According to r2SCAN, PdAu3Al2 (space group C2/m, monoclinic) has an energy above hull of 77 meV/atom, a cohesive energy of 3.99 eV/atom, a states at Fermi level of 0.27 per eV per atom, an unenhanced Sommerfeld coefficient of 3.90 mJ/(mol K²), a density of 12.86 g/cm³ and a formation energy with spin-orbit coupling of -0.408 eV/atom. According to r2SCAN, KBa3NbO6 (space group R-3c, rhombohedral) has a vibrational entropy (50 K) of 32 J/(mol K), a vibrational entropy (100 K) of 96 J/(mol K), a vibrational entropy (200 K) of 211 J/(mol K), a vibrational entropy (298 K) of 299 J/(mol K), a vibrational entropy (600 K) of 475 J/(mol K) and a vibrational entropy (1000 K) of 613 J/(mol K). According to r2SCAN, Y4NiIn (space group F-43m) has an energy above hull of 13 meV/atom, a cohesive energy of 4.31 eV/atom, a states at Fermi level of 0.99 per eV per atom, an unenhanced Sommerfeld coefficient of 14.04 mJ/(mol K²) and a density of 5.58 g/cm³. According to r2SCAN, LiTi4S8 (space group C2/m, monoclinic) has an energy above hull of 0.0 meV/atom, a cohesive energy of 4.94 eV/atom, a states at Fermi level of 0.41 per eV per atom, an unenhanced Sommerfeld coefficient of 12.7 mJ/(mol K²) and a density of 3.01 g/cm³. At the r2SCAN level, Cu5Ag2 (space group C2/m, monoclinic) shows an energy above hull of 85 meV/atom, a cohesive energy of 3.52 eV/atom, a states at Fermi level of 0.28 per eV per atom, an unenhanced Sommerfeld coefficient of 4.69 mJ/(mol K²) and a density of 9.61 g/cm³. According to r2SCAN, Ga3AlP4 (space group I-42m) has a volume at 300 K of 20.48 Å³/atom, a density at 300 K of 3.65 g/cm³, a static bulk modulus of 88 GPa, a bulk modulus at 0 K of 87 GPa, a bulk modulus at 300 K of 86 GPa and a heat capacity at constant pressure at 300 K of 172.0 J/(mol K). At the r2SCAN level, Ta2Nb9 (space group C2/m, monoclinic) shows an energy above hull of 2 meV/atom, a cohesive energy of 6.71 eV/atom, a states at Fermi level of 1.39 per eV per atom, an unenhanced Sommerfeld coefficient of 36.1 mJ/(mol K²), a density of 10.03 g/cm³ and a formation energy with spin-orbit coupling of -0.003 eV/atom. According to r2SCAN, SrGa2Si2 (space group P-3m1, trigonal) has an energy above hull of 114 meV/atom, a cohesive energy of 3.63 eV/atom, a states at Fermi level of 0.16 per eV per atom, an unenhanced Sommerfeld coefficient of 1.90 mJ/(mol K²) and a density of 4.19 g/cm³. At the r2SCAN level, Pt2Ag2Au5 (space group P-1) shows an energy above hull of 19 meV/atom, a cohesive energy of 3.83 eV/atom, a states at Fermi level of 0.35 per eV per atom, an unenhanced Sommerfeld coefficient of 7.38 mJ/(mol K²), a density of 17.42 g/cm³ and a formation energy with spin-orbit coupling of -0.028 eV/atom. According to r2SCAN, BaNi2Zn3 (space group Cmcm) has an energy above hull of 0.0 meV/atom, a cohesive energy of 2.86 eV/atom, a states at Fermi level of 0.52 per eV per atom, an unenhanced Sommerfeld coefficient of 7.38 mJ/(mol K²) and a density of 7.06 g/cm³. At the r2SCAN level, CeEuF6 (space group Fm-3m) shows an energy above hull of 90 meV/atom, a cohesive energy of 5.54 eV/atom, a states at Fermi level of 1.38 per eV per atom, an unenhanced Sommerfeld coefficient of 26.08 mJ/(mol K²) and a density of 3.59 g/cm³. According to r2SCAN, LaZn3Si2 (space group C2/m, monoclinic) has an energy above hull of 116 meV/atom, a cohesive energy of 3.27 eV/atom, a states at Fermi level of 0.31 per eV per atom, an unenhanced Sommerfeld coefficient of 4.32 mJ/(mol K²) and a density of 5.87 g/cm³. According to PBEsol+DMFT, W2TiSiC4 (space group P3m1, trigonal) (+2% isotropic strain within the (0001) plane) has an electronic heat capacity coefficient γ of 10.912 mJ/(mol K²). According to r2SCAN, Na6O(SO4)2 (space group Fm-3m, cubic) has an isochoric heat capacity (50 K) of 58 J/(mol K), an isochoric heat capacity (100 K) of 158 J/(mol K), an isochoric heat capacity (200 K) of 260 J/(mol K), an isochoric heat capacity (298 K) of 311 J/(mol K), an isochoric heat capacity (600 K) of 379 J/(mol K) and an isochoric heat capacity (1000 K) of 405 J/(mol K). According to r2SCAN, Sr2ZnSbO6 (space group R-3, rhombohedral) has an energy above hull of 66 meV/atom, a cohesive energy of 4.63 eV/atom, a states at Fermi level of 0.50 per eV per atom, an unenhanced Sommerfeld coefficient of 11.9 mJ/(mol K²), a density of 5.99 g/cm³ and a formation energy with spin-orbit coupling of -2.166 eV/atom. According to r2SCAN+rVV10, B2 USb has a cohesive energy of 4.94 eV/atom, a states at Fermi level of 0.24 per eV per atom, an unenhanced Sommerfeld coefficient of 1.12 mJ/(mol K²), a density of 11.44 g/cm³ and a formation energy with spin-orbit coupling of -0.543 eV/atom. Experimentally, USb (Fm-3m) has a cohesive energy of 930 kJ/mol (heats of formation) and a formation enthalpy of -138.5 kJ/mol (298.15 K, direct reaction calorimetry). Experimentally, USb (NaCl type, Fm-3m) has a density of 9.98 g/cm³. At the r2SCAN level, Ca2Mg3Zn4 (space group Cmce, orthorhombic) shows an energy above hull of 61 meV/atom, a cohesive energy of 1.84 eV/atom, a states at Fermi level of 0.44 per eV per atom, an unenhanced Sommerfeld coefficient of 9.27 mJ/(mol K²) and a density of 3.54 g/cm³. At the r2SCAN, harmonic level, LaRh3Sb2 (space group C2/m, monoclinic) shows a vibrational entropy at 298 K by r2SCAN of 227.4 J/(mol K), a highest phonon at Γ without the LO shift by r2SCAN of 251 cm⁻¹, a most imaginary phonon (negative, or 0 if there is none) by r2SCAN of 0 cm⁻¹, a lowest optical phonon at Γ (negative if imaginary) by r2SCAN of 48 cm⁻¹, a mean phonon frequency by r2SCAN of 138 cm⁻¹ and a zero-point energy by r2SCAN of 25.7 meV per atom. According to r2SCAN, ZrPd4Al3 (space group R-3m, rhombohedral) has an energy above hull of 68 meV/atom, a cohesive energy of 4.93 eV/atom, a states at Fermi level of 0.52 per eV per atom, an unenhanced Sommerfeld coefficient of 9.84 mJ/(mol K²) and a density of 7.95 g/cm³. According to r2SCAN, CrRh2S4 (space group P4122) has an energy above hull of 114 meV/atom, a cohesive energy of 4.39 eV/atom, a states at Fermi level of 0.47 per eV per atom, an unenhanced Sommerfeld coefficient of 7.77 mJ/(mol K²) and a density of 5.36 g/cm³. According to r2SCAN, HfPdAuZn (space group F-43m, cubic) has an energy above hull of 78 meV/atom, a cohesive energy of 4.40 eV/atom, a states at Fermi level of 0.49 per eV per atom, an unenhanced Sommerfeld coefficient of 4.60 mJ/(mol K²), a density of 13.57 g/cm³ and a formation energy with spin-orbit coupling of -0.574 eV/atom. According to r2SCAN, harmonic, Ta7Re4B4 (space group Immm) has a ratio of the lowest phonon gap's upper edge to its lower by r2SCAN (1 if there is no gap) of 2.15, a zero-point energy by r2SCAN of 52.1 meV per atom and a vibrational entropy at 298 K by r2SCAN of 375 J/(mol K). According to r2SCAN+rVV10, amorphous Al54Hf46 oxynitride with 17% N (remark: a learned potential made the glass) has a vibrational entropy at 300 K of 2.01 k_B per atom and a zero-point energy of 79.6 meV/atom. At the r2SCAN level, α-LiAlH4 (space group P2_1/c, monoclinic) shows a vibrational entropy (50 K) of 4.8 J/(mol K), a vibrational entropy (100 K) of 18.6 J/(mol K), a vibrational entropy (200 K) of 48.6 J/(mol K), a vibrational entropy (298 K) of 75.0 J/(mol K), a vibrational entropy (600 K) of 140.4 J/(mol K) and a vibrational entropy (1000 K) of 202.2 J/(mol K). When it is measured, the standard entropy is 78.72 J/(mol K) (298.15 K, evaluated compilation).